TlAgO₂ (R3̄m) by r2SCAN meta-GGA -> density 8.78 g/cc, decomposition energy ΔE_d (compound minus competing phases) -8 meV per atom, E_coh 3.21 eV/atom
Ca₂YbSbO₆ (Pc) by r2SCAN meta-GGA -> magnetization M 0.10 μB per atom
CsBaPTe4 (P21/m) by r2SCAN+rVV10 -> EFG tensor eigenvalue V_zz for Cs -5.99 ×10²¹ V/m², η_Q(Cs) 0.47, Cs quadrupolar coupling constant C_Q (absolute value) 0.497 MHz, highest pure quadrupole resonance frequency of cesium 0.104 MHz, EFG tensor eigenvalue V_zz for Ba -6.37 ×10²¹ V/m², η_Q(Ba) 0.12
Bi₂GeO₅ (Cm) by r2SCAN meta-GGA -> Ge quadrupolar coupling constant C_Q (absolute value) 34.1 MHz, highest pure quadrupole resonance frequency of germanium 5.61 MHz
MgPdSi₂ (P2₁/m) by r2SCAN meta-GGA -> EFG tensor eigenvalue V_zz for Mg 0.93 ×10²¹ V/m², η_Q(Mg) 0.27, Mg quadrupolar coupling constant C_Q (absolute value) 4.47 MHz, highest pure quadrupole resonance frequency of magnesium 1.32 MHz, EFG tensor eigenvalue V_zz for Pd -9.30 ×10²¹ V/m², η_Q(Pd) 0.11
C₈H₁₅F₃N₄O₄ (P2₁) by r2SCAN+rVV10 -> ΔE_hull 174 meV per atom, E_coh 4.46 eV/atom, density 1.63 g/cc
NaCl-type DySb, electrons by HSE06 hybrid DFT -> maximum power factor per unit relaxation time (PF/τ) at room temperature 0.96 ×10¹⁰ W/(m K² s), maximum power factor per unit relaxation time (PF/τ) at 600 K 3.8 ×10¹⁰ W/(m K² s), maximum power factor per unit relaxation time (PF/τ) at 900 K 8.5 ×10¹⁰ W/(m K² s)
NiCu4Al5 (C2/m) by r2SCAN meta-GGA -> mean atoms-in-molecules (AIM) basin volume for Ni 19.7 Å³, mean atoms-in-molecules (AIM) basin volume for Cu 18.0 Å³, mean atoms-in-molecules (AIM) basin volume for Al 8.5 Å³
Ca₂LaPd (Cmcm) by r2SCAN meta-GGA -> electron population outside the atomic regions per formula unit 0.08
Ba₂ZnN₂ (I4/mmm) by r2SCAN meta-GGA -> ΔE_hull 0.0 meV per atom, E_coh 3.64 eV/atom, density 5.43 g/cc
AgIrTe₂ (R3̄m) by r2SCAN+rVV10 -> ΔE_hull 154 meV per atom, E_coh 4.05 eV/atom, density 8.46 g/cc, DFT+SOC formation energy -0.084 eV/atom
Tl3OsCl7 (Cm) by r2SCAN+rVV10 -> mean net atomic charge of Tl from Bader analysis 0.76 e, mean net atomic charge of Os from Bader analysis 1.52 e, mean net atomic charge of Cl from Bader analysis -0.54 e
YSc2Cu2Ga2 (R-3m) by r2SCAN meta-GGA -> interband imaginary permittivity ε″ at 0.5 eV 13, interband imaginary permittivity ε″ at 0.75 eV 26, interband imaginary permittivity ε″ at 1 eV 44, interband imaginary permittivity ε″ at 1.25 eV 35, interband imaginary permittivity ε″ at 1.5 eV 29, interband imaginary permittivity ε″ at 2 eV 17
Sc₆SnSe₄ (Cmcm) by r2SCAN meta-GGA -> Se 4p orbital occupancy per atom 4.7, Se 4p-band center vs. E_F (occupied states) -5.02 eV
Cs3LiSi4As4Te4 (R3m) by r2SCAN meta-GGA -> density 2.80 g/cc, decomposition energy ΔE_d (compound minus competing phases) 174 meV per atom, E_coh 3.13 eV/atom
Hf₄N₃ (I4/mmm) by r2SCAN meta-GGA (remark: metallic, and in good metals electrons carry most of the heat) -> Wiedemann–Franz estimate of κ_e at room temperature 16 W/m-K, Pugh ratio (K/G) 2.32, speed of sound (longitudinal) 5.25 km/s, shear wave velocity 2.75 km/s, average sound velocity 3.07 km/s, characteristic Debye temperature Θ 387 K, amorphous limit of the lattice thermal conductivity 1.1 W/m-K
BaPbCdO₂Br₂ (Cm) by r2SCAN meta-GGA -> density 6.209 g/cc, ⟨d_NN⟩ 2.451 angstrom, lattice constant a 12.42 angstrom, length of lattice vector b 4.084 angstrom, unit-cell parameter c 8.036 angstrom, conventional-cell β 121.7 °
In₃Ga₂As₂Sb₃ (R3m) by DFT-LDA (remark: doubtful: it includes the strain energy of another functional's geometry) -> E_form -0.09 eV/atom
TiMoB2 (Amm2) by r2SCAN meta-GGA -> bare Drude plasma energy 3.28 eV, lowest of the three principal unscreened plasma energies 2.77 eV, position of the lowest plasmon resonance 23.41 eV, plasmonic quality factor −ε_1/ε_2 at 633 nm 0.01, solar absorptance α_s (opaque) 43 %, VLT (10 nm film) 25 %
NiInHfTe₃ (P2₁/m) by r2SCAN+rVV10 -> E_form -0.54 eV/atom
Zn₃BeSe₄ (P4̄3m) by r2SCAN meta-GGA -> E_form -0.86 eV/atom
RbIn₂TaCl₈ (P2/m) by r2SCAN+rVV10 -> electron effective mass at 7° from [101] 0.81 m_e, electron effective mass at 19° from [101̄] 2.6 m_e, electron effective mass along b 7.1 m_e
Ba2SrTeO6 (R-3), pH: 7 by a Pourbaix diagram (r2SCAN, with tabulated energies of ions and oxides) -> aqueous decomposition free energy ΔG_pbx at 1.23 V and pH 7 0.23 eV/atom, mole fraction of constituent elements other than O and H leached or evolved as gas at 1.23 V, pH 7 100 %, volume of O-bearing solid corrosion products normalized to the volume of material consumed (pH 7, 1.23 V) 0.0
BaCu₆As₂ (P4/mmm) by r2SCAN meta-GGA -> lattice constant a 4.169 angstrom, unit-cell parameter c 8.760 angstrom